Calculated properties

Crystal & Space group & Theory & Remark & E$_f$ [eV/atom] & experiment \\
\hline
CaPd$_3$As$_2$ & C2/m & r2SCAN & - & -0.8 & - \\
Ti$_4$CuAg$_{11}$ & Pm$\bar{3}$m & r2SCAN & - & 0.1 & - \\
MgZnGa4O8 & R3m & vdW-DF-cx & doubtful: it includes the strain energy of another functional's geometry & -2.1 & - \\
α′-NaV$_2$O$_5$ & - & HSE06 & - & -2.5 & - \\
Cu3Ag & C2/m & r2SCAN & - & 0.1 & - \\
Ni$_2$Pt & Immm & r2SCAN & - & -0.1 & - \\
Ba$_2$Ca$_3$Ge & R$\bar{3}$m & AM05 & - & -0.1 & - \\
SrRh$_4$Sn$_6$ & I$\bar{4}$2m & r2SCAN & - & -0.6 & - \\
C$_{17}$H$_{15}$NO$_5$ & P$\bar{1}$ & r2SCAN+rVV10 & - & 0.0 & - \\
AgZn$_5$Al$_2$ & Pbam & r2SCAN & - & 0.0 & - \\
tetragonal potassium copper fluoride & I4/mcm & optB88-vdW & - & -2.3 & - \\
sanbornite (barium disilicate) & - & r2SCAN & - & -3.2 & formation enthalpy -2553 kJ/mol (298 K, calorimetry) \\